DFT results

Calculations on PbTl5Si3 (#15) with r2SCAN yield an E_f of 0.0 eV/atom.

With r²SCAN+rVV10, we obtain for Cs5S3 (I4/m) an E_f of -1.2 eV/atom.

Calculations on rock-salt PbSe (#225) with PET-MAD (a learned potential that was trained on r²SCAN), at its own relaxed structure and not DFT's yield an E_f of -0.7 eV/atom. When it is measured, the formation enthalpy is -103.2 kJ/mol, or -0.53472 eV/atom (clausthalite, 298 K).

Calculations on V2Ba2Te2O11 (#11) with PBE+D3 yield an E_f of -2.2 eV/atom.

With PBEsol, we obtain for La2OSe2 (#36) an E_f of -2.5 eV/atom.

With r2SCAN, we obtain for PtMg (#198) an E_f of -0.8 eV/atom. In the lab, it shows a formation enthalpy of -157 kJ/mol, or -0.816 eV per atom (at 298 K, by solution calorimetry).

With r2SCAN, we obtain for Sr2H3F (Pmc21) an E_f of -1.5 eV/atom.

Calculations on SnAl3Hf12 (#123) with r2SCAN yield an E_f of -0.2 eV/atom.

With optB88-vdW, we obtain for NbMoZrN3 (#156) (remark: doubtful: it includes the strain energy of another functional's geometry) an E_f of -1.1 eV/atom.

With r2SCAN, we obtain for ZrLiRb2OF5 (#107) an E_f of -3.4 eV/atom.

With HSE06, we obtain for La2SrS2F4 (#139) an E_f of -3.6 eV/atom.

With mBEEF, we obtain for ordered PbSnSe1.5Te0.5 (#47) an E_f of -0.4 eV/atom.

With r²SCAN+rVV10, we obtain for HfAg3TlS4 (#215) an E_f of -0.7 eV/atom.

With r2SCAN, we obtain for AlZn4Sr2Si3 (#115) an E_f of -0.3 eV/atom.

Calculations on UK2O4 (#55) with r2SCAN yield an E_f of -2.8 eV/atom. Measurements on UK2O4 (I4/mmm) find a formation enthalpy of -1921.3 kJ/mol (298 K).

Calculations on MnFe (R-3m) with PBEsol yield an E_f of 0.0 eV/atom.